Simulation summary

YF3 [#164] was studied in DFT (r2SCAN), where its computed VBM–CBM gap equals 8.43 eV.
Mo3WTe8 [#44] (under uniaxial strain of -2.4% in the [010] direction) was studied in rev-vdW-DF2, where its directional harmonic mean hole mass ⟨1/m_h*⟩⁻¹ equals 1.322 m0, its ΔE vs. the undeformed cell equals 2.547 meV/atom and its uniaxial stress (+ tensile, − compressive) equals -1.340 GPa.
As measured, In (distorted ccp, I4/mmm) has a density of 7.31 g/cm³. Within DFT-PBE, In [#166] is found to have a ρ_calc of 6.921 g/cm^3, an average nearest-neighbor distance ⟨d_NN⟩ of 3.336 Å, a unit-cell parameter a of 3.447 Å, a length of lattice vector c of 8.034 Å and an average distance from the In site to its 3 nearest neighbors of 3.336 Å.
NbHf3N4 [#123] was studied in MACE-MPA-0 (machine-learned potential), where its lowest Γ-point phonon frequency excluding acoustic modes (imaginary reported as negative) equals 75.82 cm⁻¹.
MnCaSi [#139] was studied in DFT (r2SCAN), where its ρ_calc equals 3.34 g/cm^3, its decomposition energy ΔE_d (compound minus competing phases) equals 101 meV/atom, its cohesive energy equals 3.75 eV per atom and its DOS at E_F equals 0.54 per eV per atom.
Within PBEsol, at 300 K with vibrations, NdRe6Si2 [I4/mmm] is found to have a V(300 K) from PBEsol including phonons of 16.18 Å³ per atom.
In experiments on unstrained Si2N2O (Cmc21), the volume is 11.76 Å³/atom (diffraction). sinoite (Si2N2O) (under uniaxial strain of +1% in the [010] direction) was studied in PET-OMat-S (machine-learned potential), where its cell volume per atom equals 12.2 Å³ per atom.
Within DFT (r2SCAN), PbYb2 [#194] is found to have a net magnetization of 0.00 μB/atom.
Tc2TiBa3O9 [#123] was studied in DFT (r2SCAN), where its largest site-resolved magnetic moment equals 1.48 Bohr magnetons, its saturation magnetic polarisation J_s equals 0.00 T and its energy advantage of parallel spin alignment over the best alternative arrangement equals -407 meV per magnetic atom.
SnMgNa2S4 [#10] was studied in DFT (r2SCAN), where its cell volume per atom equals 20.3 Å³ per atom.
Within r2SCAN+U, TaFePb2O6 [#5] is found to have a net magnetization of 0.00 μB/atom.
SnCs2Br2Cl4 [#139] was studied in DFT-PBEsol, where its mean clamped-ion dielectric constant equals 3.174 and its polarization-averaged long-wavelength refractive index equals 1.782.